Within PBEsol+DMFT, orthorhombic Ta4WCr3N4 (space group Amm2) is found to have a largest lasting moment of a d shell in the paramagnet of 0.103 μB and a largest instantaneous moment of a d shell of 1.906 μB. The (001) surface of GdTa3O9 (space group C2/m) (ending in Gd over 2 O) was studied in r2SCAN meta-GGA, where its tensile surface stress averaged over directions equals 2.5 N/m. Within r2SCAN meta-GGA, orthorhombic YHfPt (space group Pnma) is found to have a field gradient Vzz (Y) of -2.81 ×10²¹ V/m², a field gradient's asymmetry (Y) of 0.43, a field gradient Vzz (Hf) of 11.7 ×10²¹ V/m², a quadrupole coupling size (Hf) of 954 MHz and a highest NQR line (Hf) of 204 MHz. Within HSE06 hybrid DFT, tetragonal CeRuSi3(100) surface (space group I4mm) (6.2-Å-thick slab) (remark: doubtful: it includes the strain energy of another functional's geometry) is found to have a surface energy of 1.61 J/m2. Within HSE06 hybrid DFT, monoclinic CuAlTe2 (space group Pm) is found to have a calculated band gap of 1.51 eV. In the lab, CuAlTe2 (I-42d) shows a band gap of 2.06 eV. Holes in CaGa4O7 (space group C2/c) was studied in HSE06 + SOC, where its highest power factor over relaxation time (300 K) equals 11 ×10¹⁰ W/(m K² s), its highest power factor over relaxation time (600 K) equals 14 ×10¹⁰ W/(m K² s) and its highest power factor over relaxation time (900 K) equals 14 ×10¹⁰ W/(m K² s). TaSn4S5Se5 (space group Cm) was studied in SG4, where its density of states within about 0.4 eV of the Fermi level equals 0.143 states/eV per atom. Within r2SCAN+rVV10, AgAlGeSe4 (space group I-4) (at 300 K) is found to have a cubic forces at classical thermal displacements percent of harmonic of 19, a four phonon percent of heat carrying phonons scattering of 16 and a tunnelling percent of conductivity of 4. Mn3B7O13I (space group F-43c) was studied in r2SCAN+U, where its shear modulus equals 89.4 GPa, its Young's modulus equals 226 GPa, its Poisson ratio equals 0.26, its density equals 4.09 g/cm³, its hydrostatic bulk modulus equals 159 GPa and its universal anisotropy index equals 0.23. orthorhombic PdAgCuS4 (space group Imma) (at 6 GPa) was studied in WC (remark: doubtful: the average over energy may be far from the value at the Fermi level itself, and can even change the other way), where its density of states within about 0.4 eV of the Fermi level equals 0.466 states/eV per atom. Within rVV10, orthorhombic ordered ZnSe0.75Te0.25 (space group Pmm2) (shear strain of +1.8% between the [100] and [001] directions) is found to have a lowest optical phonon at the zone centre (negative if imaginary) of 43.48 cm⁻¹. cubic MgLuCu2 (space group Fm-3m) was studied in DFT (PBEsol), where its bulk modulus equals 83 GPa. Within r2SCAN+rVV10, the rhombohedral Al2O3(0001)/cubic PbS(111) interface is found to have a work of separation of 0.929 J/m², a shortest distance across of 2.28 Å and an interface dipole of 0.0124 eV. Within r2SCAN+rVV10, monoclinic Na2Pb3ThS6 (space group C2/m) is found to have a distance to the next valence band of 0.29 eV. trigonal Pb2In2STe4 (space group P-3m1) was studied in r2SCAN+rVV10 (remark: without LO-TO splitting), where its highest zone-center phonon frequency equals 203 cm-1. Within r2SCAN with HSE06 band edges, a niobium interstitial (Nb_i) in tetragonal YNbO4 is found to have a unpaired electrons (charge +5) of 0.00, a unpaired electrons (charge +3) of 0.00, a unpaired electrons (charge +2) of 1, a unpaired electrons (charge +1) of 0.00, a unpaired electrons (charge 0) of 1 and a unpaired electrons (charge -1) of 0.00.